Experimental results

Experiments find that C4N4S3 (Pbcn, 44 atoms per cell, 293 K, diffraction) has a unit cell volume of 718 Å³.
Experiment gives LiPt2 (Fd-3m, Z = 8, diffraction) a unit cell volume of 439 Å³.
Experiment gives HfO2 (P21/c, 12 atoms per cell, diffraction) a unit cell volume of 138 Å³.
Experiments find that MgCO3 (magnesite, R-3c, hexagonal axes, 30 atoms per cell) has a unit cell volume of 279 Å³.
Experiments find that Pb (Fm-3m, 4 atoms per cell, 298 K, diffraction) has a unit cell volume of 121 Å³.
Experiments find that Ca5Al6O14 (Cmc21, Z = 4, diffraction) has a unit cell volume of 1270 Å³.
Experiment gives PuFe2 (MgCu2 type, Fd-3m, Z = 8) a unit cell volume of 372 Å³.
Experiment gives KAg(CN)2 (trigonal (F5_10), P-31c, Z = 6) a unit cell volume of 828 Å³.